- VFe11Si4 (space group R-3m): r2SCAN ρλ figure of merit along the worst transport axis 99.1 ×10⁻¹⁶ Ω m²
- rhombohedral perovskite caesium germanium iodide: revTPSS mean atomic volume 43.8 A^3/atom [lab value: volume = 42.79 Å³/atom (293 K, diffraction)]
- PdPtSe2 (space group P-4m2): HSE06 computed direct gap E_g^dir 0.75 eV, computed E_g^SOC 0.43 eV, computed SOC-corrected minimum direct gap 0.60 eV
- silver vanadium trioxide (space group R-3): PBEsol median photon energy hν for optical transitions 3.147 eV
- MgPb3S4 (space group C2/m), (001)-plane biaxial strain: -1%: r2SCAN m_h* (harmonic average over directions) 0.242 mₑ, energy difference ΔE with respect to the unstrained lattice 1.710 meV atom⁻¹, direction-averaged in-plane stress σ_ip (positive for tension) -1.083 GPa
- Y7Au2Se2 (space group Imm2): r2SCAN total spin moment M_spin with spin–orbit coupling (SOC) 2.88 μB per formula unit
- AcBi3S6 (space group P21/m): r²SCAN+rVV10 nearest-neighbour Bi–S distance 2.67 Å, nearest-neighbour Ac–S distance 3.02 Å
- MgCoNi (space group Imma), (121) surface: r2SCAN γ_surf 1.83 J/m2
- C28H32CdN2O4P2S4 (space group P-1): r²SCAN+rVV10 ΔH_f -0.19 eV per atom
- Fe3ZnAl4 (space group P4/mmm): r2SCAN Zn local moment 0.04 Bohr magnetons
- Bi2SnS4 (space group R-3m): r²SCAN+rVV10 incompressibility 39 GPa
- SrCoSi (space group P4/nmm): r2SCAN ΔH_f -0.42 eV per atom